Compound & Space group & Case & Method & Remark & Highest optical phonon frequency at Γ [cm^-1] & expt. \\
\hline
MoNbSiC & P-6m2 & - & GGA-PBEsol & without LO-TO splitting & 616 & - \\
scandium aluminum nitride (ScAlN2) & P3m1 & - & DFT-LDA & without LO-TO splitting & 667 & - \\
PbFI & P4/nmm & - & GGA-PBEsol & without LO-TO splitting & 266 & - \\
lithium thallium lutetium oxide (Li2TlLuO4) & I-4m2 & - & r²SCAN & without LO-TO splitting & 505 & - \\
NaCaBi intermetallic & P4/nmm & - & HSE & without LO-TO splitting & 203 & - \\
CsCl-type RuSi & Pm-3m & -0.75% uniaxial strain along [110] & GGA-PBE & without LO-TO splitting & 237 & - \\
alpha-boron & R-3m & - & GGA-PBEsol & without LO-TO splitting & 1185 & - \\
cubic zirconium monocarbide & - & (001) biaxial strain, ε = +3% & r²SCAN & without LO-TO splitting & 446 & unstrained ZrC (Fm-3m): zone-centre TO phonon = 13 THz (zone-centre optical mode, TO and LO not distinguished) \\
HgCdSeTe & P3m1 & - & GGA-PBEsol & without LO-TO splitting & 174 & - \\
InB3P4 & R3m & - & PET-OMAD-S (machine-learned potential) & without LO-TO splitting & 775 & - \\
rubidium gallium selenide (Rb2Ga12Se13) & P-6 & - & r2SCAN+rVV10 & without LO-TO splitting & 308 & - \\
CoCu2Al & P4/mmm & - & GGA-PBE & without LO-TO splitting & 307 & - \\
rubidium cadmium hafnium fluoride (RbCdHfF7) & Cmcm & - & r²SCAN & without LO-TO splitting & 599 & - \\
VZn3 intermetallic & Pm-3m & at p = 8 GPa & GGA-PBEsol & without LO-TO splitting & 305 & - \\
Li2O & Fm-3m & - & DFT-LDA & without LO-TO splitting & 563 & highest zone-centre phonon = 520 cm⁻¹ (antifluorite, powder, Raman spectroscopy) \\
erbium scandium oxide (ErSc3O6) & Ibca & - & r²SCAN & without LO-TO splitting & 661 & - \\